DFT results

KSrCoCl5 [C2/c, monoclinic] was studied in r²SCAN+U+rVV10, where its b-axis electron effective mass equals 11 m_0, its electron effective mass at 16° from [101] equals 17 m_0 and its electron effective mass at 10° from [10−1] equals 32 m_0.
inverse trirutile Mn2TeO6 [P4_2/mnm, tetragonal] (gap: HSE06, wavelength: 365, thickness: 500) was studied in r²SCAN with independent particles and HSE06's gap, at long wavelengths, where its long-wavelength refractive index (IPA) equals 2.68 and its zero-frequency birefringence at the independent-particle level equals 0.118.
Within HSE06, V_Cr in chromium trioxide (CrO3) [Ama2, orthorhombic] is found to have an ε(1+/0) − Ev of 1.09 eV, an Ec − ε(1+/0) of 2.33 eV, an ε(0/1−) − Ev of 2.52 eV, an Ec − ε(0/1−) of 0.89 eV, an ε(1−/2−) − Ev of 2.79 eV and an Ec − ε(1−/2−) of 0.62 eV.
Within optB88-vdW, TiAlC2 [P-6m2] is found to have a mean density of states in a window of roughly ±0.2 eV centred on EF of 0.604 states/eV per atom and a ⟨vF⟩ of 3.442 10⁵ m/s.
ordered CdSe0.25S0.75 [P-43m, cubic] (wavelength: 405, thickness: 500, diameter: 20, bias: 1.2, gap: HSE06, bands: semilocal, shift: 0.51) was studied in a photodiode's simulation (drift-diffusion from r²SCAN+rVV10 and HSE06, with an input set by hand) (remark: with an input set by hand), where its bandwidth (BW) as a photodiode equals 31.11 GHz, its quantum efficiency η at λ = 405 nm equals 96 %, its efficiency-bandwidth product equals 29.89 GHz and its J_sat equals 6915.5 A/cm².
In6Se7 [P2_1/m, monoclinic] was studied in r2SCAN, where its average volume per atom equals 26.4 Å^3/atom. In experiments on In6Se7 (P21), the volume is 25.55 Å³/atom (diffraction).
WCoB3 [Cmcm] was studied in r2SCAN, where its shear modulus equals 183 GPa and its elastic modulus (E) equals 465 GPa.
Within r2SCAN, Ba3Sc2Ge4O14 [C2, monoclinic] is found to have a conduction-band density-of-states effective mass of 0.47 m_0, a conduction-band effective DOS at 300 K of 8.1e+18 per cm³, a splitting between the lowest and second-lowest conduction bands of 1.63 eV, a mh* of 20 m_0, a density of states effective mass of holes of 13 m_0 and an effective density of states in the valence band at 300 K of 1.2e+21 per cm³.
Within r2SCAN, Eu2Si [Pnma, orthorhombic] is found to have a d(log moment)/d(log volume) of -0.01 and a bulk modulus (K) of 30.5 GPa.
Ta3S2 [I4/mmm] was studied in HSE06+D3(BJ), where its B0 equals 202 GPa.
Within HSE06+SOC, the interface of Ga0.1875Al0.8125Sb with InSb0.375As0.625 grown on GaSb(001) (remark: a layer has next to no gap) is found to have a conduction band offset of the second layer with respect to the first layer of -1.209 eV, a valence band offset of the first layer with respect to the second layer of -0.140 eV, a calculated energy gap of the first layer of 1.371 eV and a calculated energy gap of the second layer of 0.022 eV.
Na2Tl2PtO6 [C2/m, monoclinic] was studied in r²SCAN shifted to the HSE06 gap, where its calculated absorption onset relative to the band gap equals 0.61 eV, its direct optical absorption onset E_onset at 10 μm⁻¹ equals 3.36 eV, its 589 nm absorption coefficient due to k-conserving transitions equals 0.00 per μm and its photovoltaic efficiency limit of a 0.5 μm film from direct optical transitions equals 5.6 %.
Within r²SCAN+rVV10, La4Sb2AsS [P2/m, monoclinic] is found to have a magnitude of the S quadrupole coupling constant of 1.39 MHz and a highest pure quadrupole resonance frequency of sulfur of 0.798 MHz.
Fr2KYbCl6 [Fm-3m] was studied in r²SCAN+rVV10, where its energy above hull (E_hull) equals 0.0 meV per atom, its density equals 4.31 g/cm3 and its formation energy per atom including spin-orbit coupling equals -2.428 eV atom⁻¹.
ordered Zr0.5Ti0.5TaB2 [Pmm2, orthorhombic] was studied in HISS+SOC, where its calculated Eg equals 0.00 eV.
Within HSE06+SOC, In0.75Al0.25As/In0.5625Al0.4375As0.5Sb0.5 on In0.875Al0.125As(001) is found to have a conduction band offset of the second layer with respect to the first layer of 0.502 eV, a valence band offset of the first layer with respect to the second layer of -0.340 eV, a calculated energy gap of the first layer of 0.766 eV and a calculated energy gap of the second layer of 0.928 eV.